At the GGA-PBEsol level, a 2D sheet of ordered Hf0.5Ti0.5S3 shows a calculated energy band gap of 0.48 eV.

At the HSE06 level, hexagonal delafossite CuYO2 shows a calculated energy band gap of 4.02 eV. Measurements on CuYO2 (phase not stated) find an optical gap of 3.5 eV.

At the r²SCAN level, tetragonal Na2ZnGaH2 [P4mm, #99] shows a calculated energy band gap of 0.00 eV.

According to r2SCAN+U, monoclinic Fe3Cr2F15 [C2/c, #15] has a calculated energy band gap of 2.65 eV.

At the HSE06 level, cubic AlP (under 8 GPa) shows a calculated energy band gap of 2.21 eV. When AlP (zincblende, F-43m) at ambient pressure is measured, the band gap is 2.42 eV (300 K, indirect).

According to HSE06, monoclinic YS2 [P21/c, #14] has a calculated energy band gap of 1.10 eV.

At the GW (G0W0@PBE) level, CuAu-ordered GaP0.5As0.5 shows a calculated energy band gap of 1.66 eV. In the lab, GaP0.5As0.5 (alloy, F-43m) shows a band gap of 2.0 eV (300 K).

According to evGW0, marcasite-type OsP2 [Pnnm, #58] has a calculated energy band gap of 1.20 eV. Experimentally, it has a band gap of 1.2 eV (C18).

According to LDA, trigonal SiC [P3m1, #156] (+2% [1-100] uniaxial strain, lateral dimensions fixed) has a calculated energy band gap of 0.53 eV. When unstrained SiC (4H, P63mc) is measured, the band gap is 3.26 eV (below 5 K).

According to HSE06, monoclinic Pb2SnF6 [Cm, #8] has a calculated energy band gap of 4.54 eV.

At the GW (G0W0@PBE) level, GaP shows a calculated energy band gap of 2.06 eV. In experiments on it, the band gap is 2.24 eV (sphalerite, 298 K).

According to HSE06, hexagonal Ca3ReN3 [P63/m, #176] has a calculated energy band gap of 0.00 eV.

According to GGA-PBEsol, orthorhombic CaLaPbSn5 [Pmm2, #25] (superlattice with a 3 + 3 repeat) has a calculated energy band gap of 0.00 eV.

At the HSE06 level, orthorhombic ordered Cs0.5Rb0.5S [Pmmn, #59] shows a calculated energy band gap of 2.81 eV.

At the r²SCAN level, orthorhombic Cr2CoB2 [Immm, #71] shows a calculated energy band gap of 0.00 eV.

According to PBEsol+SOC, B2 GaRu [Pm-3m, #221] has a calculated energy band gap of 0.00 eV.